First-principles data

At the optB88-vdW level, TaMoSe$_4$ (space group C2/m) (remark: doubtful) shows a N(E) within ~0.4 eV of E$_F$ of 0.481 states/eV per atom.

At the DFT (PBEsol) level, Ga$_2$CO (space group R3m) shows a N(E) within ~0.4 eV of E$_F$ of 0.114 states/eV per atom.

According to rSCAN, TaNb3Mo2 (space group P-3m1) has a N(E) within ~0.4 eV of E$_F$ of 0.829 states/eV per atom.

At the WC level, Fe substituting for Pt in BaPtSb (space group P-6m2) (1 in 8) shows a N(E) within ~0.4 eV of E$_F$ of 0.569 states/eV per atom, an electron spin polarization in an energy window around E$_F$ of -13.97 %, a total spin moment m$_s$ of the cell of 3.319 μB and a highest spin moment of any atom of 2.941 μB.

At the DFT (PBE) level, TaAl$_{12}$ (space group Im$\bar{3}$) shows a N(E) within ~0.4 eV of E$_F$ of 0.465 states/eV per atom.

At the DFT (PBEsol) level, Pt$_2$GeSi (space group Pmc2$_1$) (uniaxially strained by +0.75% along [010]) shows a N(E) within ~0.4 eV of E$_F$ of 0.263 states/eV per atom, an energy relative to the unstrained structure of 0.411 meV/atom and a uniaxial stress (tension positive) of 1.219 GPa.

When FeAs (MnP type) is measured, the ordered moment is 0.5 μB (for Fe, helical magnetic structure). According to DFT (r2SCAN), FeAs (space group P63/mmc) has a N(E) within ~0.4 eV of E$_F$ of 0.899 states/eV per atom, an electron spin polarization in an energy window around E$_F$ of -42.54 % and a highest spin moment of any atom of 1.586 μB.

At the DFT (PBEsol) level, Ti$_3$Nb$_3$Al$_2$C$_4$ (space group P$\bar{3}$m1) (+1% (0001) biaxial strain) shows a N(E) within ~0.4 eV of E$_F$ of 0.318 states/eV per atom, an energy relative to the unstrained structure of 3.165 meV/atom and a mean biaxial stress (tension positive) of 4.089 GPa.

As measured, Ta (Im-3m) has a shear modulus of 69 GPa (annealed), a Young's modulus of 186 GPa (wire), a C11 of 266 GPa (single crystal, 298 K, ultrasonic pulse superposition), a C12 of 157 GPa (bcc, single crystal, 300 K, adiabatic) and a C44 of 82.6 GPa (cubic, single crystal, 298 K). According to DFT (PBEsol), α-Ta has a N(E) within ~0.4 eV of E$_F$ of 1.278 states/eV per atom, an isotropic shear modulus μ (Hill approximation) of 72.79 GPa, an E$_{Hill}$ of 195.8 GPa, a single-crystal elastic constant C11 of 294.0 GPa, a single-crystal elastic constant C12 of 169.1 GPa and a single-crystal elastic constant C44 of 80.61 GPa.

According to DFT (LDA), Pd2Ni3 (space group Immm) (spins alternating (110) planes) (remark: doubtful) has a N(E) within ~0.4 eV of E$_F$ of 1.955 states/eV per atom.

According to r²SCAN+rVV10, LaLuS$_2$ (space group P4/mmm) has a N(E) within ~0.4 eV of E$_F$ of 0.472 states/eV per atom.

At the DFT (PBEsol) level, a neutral Ni vacancy in RuNiAl2 (space group P4/mmm) (under -3% of biaxial strain in the (001) plane, 32-atom cell) shows a N(E) within ~0.4 eV of E$_F$ of 0.409 states/eV per atom.